First-principles data

Ni2Ga in P63/mmc, hexagonal, (10-10) facet, terminated by half a layer of Ni, with NiGa beneath by DFT-r2SCAN -> out-of-plane displacement of outer nickel atoms (positive away from the slab centre) -0.29 angstrom
Ba5MgAg4 in P4/mmm, tetragonal by DFT-r2SCAN -> calculated band gap 0.0 eV
BaGe2 in I41/amd, tetragonal, on the lattice of BaSi2 by DFT-r2SCAN -> phonon resistivity ρph perpendicular to c at T = 300 K 68.26 μΩ-cm, phonon resistivity ρph parallel to c at T = 300 K 131.6 μΩ-cm, electron-phonon mass enhancement parameter λ 0.651, electron MFP at 300 K 3.973 nm
ordered KNa0.5Li0.5ZnS2 in C222, orthorhombic by DFT-PBEsol -> low-frequency dielectric constant 13
LuRuB4 in Pbam, orthorhombic by DFT-r2SCAN -> Fermi-level DOS projected onto Lu 5d orbitals (per eV per Lu atom) 0.11, Fermi-level DOS projected onto Lu 4f orbitals (per eV per Lu atom) 0.004, Fermi-level DOS projected onto Ru 4d orbitals (per eV per Ru atom) 0.40, Fermi-level DOS projected onto B 2p orbitals (per eV per B atom) 0.074
AcCo2Si2 in P4/nmm, tetragonal, (100) facet by DFT-r2SCAN -> work function Φ 3.6 eV
CdGaAlSSe3 in P1, triclinic, +1% biaxial strain in the (001) plane by DFT-PBEsol -> energy difference ΔE with respect to the unstrained lattice 0.613 meV/atom, average in-plane stress (σxx + σyy)/2 (tensile > 0) 0.395 GPa
TiSn2O6 in P42/mnm, temperature: 300 by Boltzmann equation in r2SCAN -> mean κ_lat at T = 300 K obtained by solving the phonon Boltzmann equation with r2SCAN force constants 18.69 W/m-K, smallest principal value of the lattice thermal conductivity tensor at 300 K calculated with the r²SCAN functional 17.6 W/m-K, max/min LTC anisotropy at 300 K (DFT-r2SCAN + BTE) 1.19, mean phonon Γ/ω at 300 K (r2SCAN BTE) 1.43 %, fraction of the phonon thermal conductivity carried by interband tunneling at 300 K (r2SCAN BTE) 2.85 %
K3AgPu2O9 in P-3m1, trigonal by r2SCAN+U -> principal component of the electric field gradient at the silver site -0.193 ×10²¹ V/m², ηQ(Ag) 0.00
B2 ScZn in Pm-3m, (110) surface, 7.0 Å film by DFT-r2SCAN -> work function Φ 4.0 eV
ordered MgPdIn0.5Ga0.5 in Pmc21, orthorhombic by DFT-r2SCAN -> principal component of the electric field gradient at the indium site -4.14 ×10²¹ V/m², ηQ(In) 0.42, magnitude of CQ(In) 77.3 MHz, highest In NQR frequency 12.7 MHz, principal component of the electric field gradient at the gallium site 4.64 ×10²¹ V/m², ηQ(Ga) 0.89
β-Al0.5In0.25Ga1.25O3/β-Al0.5In0.5GaO3, strained to β-Ga2O3 (010) by a dielectric-dependent hybrid + spin-orbit coupling (remark: this method failed a lab check: barrier for holes) -> hole barrier from β-Al0.5In0.25Ga1.25O3 into β-Al0.5In0.5GaO3 -0.134 eV
SrCm2F8 in C2/m, monoclinic by DFT-r2SCAN -> average volume per atom 14 Å^3/atom
MnFe4 in Fmmm, (101) surface by DFT-r2SCAN -> work function Φ 3.7 eV
Sr2Ni5B4 in C2/m by DFT-r2SCAN -> bulk resistivity times mean free path along the axis where the product is largest 43.7 ×10⁻¹⁶ Ω m²
InGeTe3 in R-3, rhombohedral by HSE06 + spin-orbit coupling -> Seebeck coefficient S of the undoped material at 600 K -121 μV K⁻¹, Seebeck coefficient S of the undoped material at 900 K -147 μV K⁻¹
ordered In0.875Ga0.125P0.5As0.5 in Pmm2, orthorhombic, neutral indium antisite on the phosphorus site (In_P) (next to 1 Ga and 3 In), 32-atom cell by rMS-RPBEl -> calculated HOMO-LUMO energy gap ΔEHL 0.000 eV
Pd5ZnSb in P4/mmm, tetragonal by DFT-r2SCAN -> elastic tensor component C11 198 GPa, elastic tensor component C12 111 GPa, elastic tensor component C13 141 GPa, elastic tensor component C33 188 GPa, elastic tensor component C44 78.8 GPa, elastic tensor component C66 56.6 GPa
Ba2Zn2Ga3 in C2/m, monoclinic by DFT-r2SCAN -> absorptive part ε2 of the interband dielectric function averaged from 800 to 2500 nm 26
Rb2PdBr4 in P4/mmm, tetragonal by r2SCAN+rVV10 shifted to the HSE06 gap -> calculated absorption onset energy minus bandgap 0.91 eV, direct absorption onset at α = 10 μm⁻¹ 3.84 eV, α_direct at λ = 589 nm 0.00 per μm, ideal solar cell efficiency for a 0.5 μm thick absorber with direct absorption only 1.4 %
Ca2NiWO6 in P21/c, monoclinic by r2SCAN+U -> TN 24 K, mean-field ordering temperature 37 K, Curie-Weiss temperature θCW -42 K, magnon bandwidth 10 meV, max. magnon speed 6.8 km/s [measured: Néel temperature = 52.5 K (by magnetic susceptibility, on a polycrystal)]
Zn5GaAl2 in Pbam by DFT-r2SCAN -> 3d-projected electron count per Zn site in the occupied bands 10, mean energy of the filled zinc 3d states measured from the Fermi level -7.95 eV, 4s-projected electron count per Ga site in the occupied bands 1.4, mean energy of the filled gallium 4s states measured from the Fermi level -6.45 eV, 4p-projected electron count per Ga site in the occupied bands 2.8, mean energy of the filled gallium 4p states measured from the Fermi level -4.46 eV
Sr5Ti2N6 in C2/c, monoclinic, lanthanum-for-strontium substitution (La_Sr), site 8f at 0.16 0.38 0.72 by r2SCAN with HSE06 band edges (remark: further charges may be stable) -> number of unpaired electrons (q = +1) 0.00, number of unpaired electrons (q = 0) 1
braunite (Mn7SiO12) by PBE+D3 (remark: D3 may have made this false) -> average volume per atom 10 Å^3/atom [measured: volume = 10.19 Å³/atom (diffraction)]